Computed values

At the PET-OMAD-S (machine-learned potential) level, cubic Laves phase lanthanum dialuminide (LaAl2) shows a lowest zone-centre optic mode frequency (negative when imaginary) of 83.22 cm^-1, an average linear thermal expansion coefficient at 300 K of 12.27 ppm/K, a Gruneisen gamma at 300 K of 1.245, an isobaric heat capacity C_p at T = 300 K of 71.85 J/(mol K) and an entropy (298.15 K) of 105.09 J/(mol K). When it is measured, the heat capacity is 73.71 J/(mol K) (298 K) and the standard entropy is 98.76 J/(mol K) (298 K).
At the GGA-PBEsol level, 1T-palladium ditelluride (PdTe2) shows a lowest zone-centre optic mode frequency (negative when imaginary) of 81.06 cm^-1, an average linear thermal expansion coefficient at 300 K of 12.49 ppm/K, a Gruneisen gamma at 300 K of 1.485, an isobaric heat capacity C_p at T = 300 K of 74.79 J/(mol K) and an entropy (298.15 K) of 125.04 J/(mol K). In the lab, it shows a linear thermal expansion coefficient of 30 10⁻⁶/K (Cd(OH)2 (C6) type, along c, 293 to 557 K, high-temperature X-ray diffraction), a heat capacity of 76.6 J/(mol K) (merenskyite, 298.15 K) and a standard entropy of 126.6 J/(mol K) (hexagonal, 298 K).
According to PET-OMAD-S (machine-learned potential), hexagonal sodium antimonide (Na3Sb) (No. 194) has a lowest zone-centre optic mode frequency (negative when imaginary) of 45.68 cm^-1, an average linear thermal expansion coefficient at 300 K of 27.54 ppm/K, an in-plane (⊥ c) coefficient of linear thermal expansion at 300 K of 35.38 ppm/K, a CTE ∥ c at 300 K of 11.87 ppm/K, a Gruneisen gamma at 300 K of 1.160 and an isobaric heat capacity C_p at T = 300 K of 99.48 J/(mol K).
According to PET-OMAD-S (machine-learned potential), β-lithium aluminide (LiAl) has a lowest zone-centre optic mode frequency (negative when imaginary) of 270.4 cm^-1, an average linear thermal expansion coefficient at 300 K of 22.25 ppm/K, a Gruneisen gamma at 300 K of 1.367, an isobaric heat capacity C_p at T = 300 K of 44.74 J/(mol K) and an entropy (298.15 K) of 46.28 J/(mol K). When it is measured, the standard entropy is 46.9 J/(mol K) (298 K).
According to PET-OMAD-S (machine-learned potential), MgZnSe2 (P3m1) has a lowest zone-centre optic mode frequency (negative when imaginary) of 47.32 cm^-1, an average linear thermal expansion coefficient at 300 K of 5.378 ppm/K, an in-plane (⊥ c) coefficient of linear thermal expansion at 300 K of 7.699 ppm/K, a CTE ∥ c at 300 K of 0.735 ppm/K, a Gruneisen gamma at 300 K of 0.534 and an isobaric heat capacity C_p at T = 300 K of 93.64 J/(mol K).
At the PET-OMAD-S (machine-learned potential) level, O3-LCO (LiCoO2) shows a lowest zone-centre optic mode frequency (negative when imaginary) of 245.7 cm^-1, an average linear thermal expansion coefficient at 300 K of 12.67 ppm/K, an in-plane (⊥ c) coefficient of linear thermal expansion at 300 K of 9.525 ppm/K, a CTE ∥ c at 300 K of 18.95 ppm/K, a Gruneisen gamma at 300 K of 1.500 and an isobaric heat capacity C_p at T = 300 K of 73.48 J/(mol K). Experiment gives it a linear thermal expansion coefficient of 13 10⁻⁶/K (polycrystal, 95% dense, 323 to 673 K, dilatometry) and a heat capacity of 71.56 J/(mol K) (298.15 K, adiabatic calorimetry).
According to PET-OMAD-S (machine-learned potential), trigonal ordered AlP0.5As0.5 (No. 156) has a lowest zone-centre optic mode frequency (negative when imaginary) of 77.95 cm^-1, an average linear thermal expansion coefficient at 300 K of 4.255 ppm/K, an in-plane (⊥ c) coefficient of linear thermal expansion at 300 K of 4.916 ppm/K, a CTE ∥ c at 300 K of 2.934 ppm/K, a Gruneisen gamma at 300 K of 0.576 and an isobaric heat capacity C_p at T = 300 K of 43.06 J/(mol K).
At the GGA-PBEsol level, Nowotny–Juza lithium zinc phosphide (LiZnP) shows a lowest zone-centre optic mode frequency (negative when imaginary) of 236.0 cm^-1, an average linear thermal expansion coefficient at 300 K of 15.00 ppm/K, a Gruneisen gamma at 300 K of 1.345, an isobaric heat capacity C_p at T = 300 K of 66.12 J/(mol K) and an entropy (298.15 K) of 73.47 J/(mol K).
At the PET-OMAD-S (machine-learned potential) level, wurtzite zinc selenide (ZnSe) shows a lowest zone-centre optic mode frequency (negative when imaginary) of 54.04 cm^-1, an average linear thermal expansion coefficient at 300 K of 8.947 ppm/K, an in-plane (⊥ c) coefficient of linear thermal expansion at 300 K of 9.055 ppm/K, a CTE ∥ c at 300 K of 8.730 ppm/K, a Gruneisen gamma at 300 K of 0.972 and an isobaric heat capacity C_p at T = 300 K of 47.70 J/(mol K). As measured, ZnSe (F-43m) has a linear thermal expansion coefficient of 7 10⁻⁶/K (300 K) and a heat capacity of 49 J/(mol K) (polycrystal, CVD). As measured, ZnSe (cubic, F-43m) has a linear thermal expansion coefficient of 7 10⁻⁶/K. As measured, ZnSe (zinc blende, F-43m) has a linear thermal expansion coefficient of 7.4 10⁻⁶/K. As measured, ZnSe (zincblende, F-43m) has a Grüneisen parameter of 0 (low-temperature limit, from thermal expansion).
According to PET-OMAD-S (machine-learned potential), trigonal CaZn2P2 (No. 164) has a lowest zone-centre optic mode frequency (negative when imaginary) of 89.84 cm^-1, an average linear thermal expansion coefficient at 300 K of 11.55 ppm/K, an in-plane (⊥ c) coefficient of linear thermal expansion at 300 K of 12.00 ppm/K, a CTE ∥ c at 300 K of 10.65 ppm/K, a Gruneisen gamma at 300 K of 1.199 and an isobaric heat capacity C_p at T = 300 K of 116.00 J/(mol K).
According to GGA-PBEsol, orthorhombic HInO2 (No. 31) has a lowest zone-centre optic mode frequency (negative when imaginary) of 99.41 cm^-1, an average linear thermal expansion coefficient at 300 K of 6.859 ppm/K, a Gruneisen gamma at 300 K of 1.096, an isobaric heat capacity C_p at T = 300 K of 62.00 J/(mol K) and an entropy (298.15 K) of 61.52 J/(mol K).
At the PET-OMAD-S (machine-learned potential) level, NbTaW2 (P4/mmm) shows a lowest zone-centre optic mode frequency (negative when imaginary) of 125.2 cm^-1, an average linear thermal expansion coefficient at 300 K of 6.541 ppm/K, a Gruneisen gamma at 300 K of 1.841, an isobaric heat capacity C_p at T = 300 K of 96.28 J/(mol K) and an entropy (298.15 K) of 140.20 J/(mol K).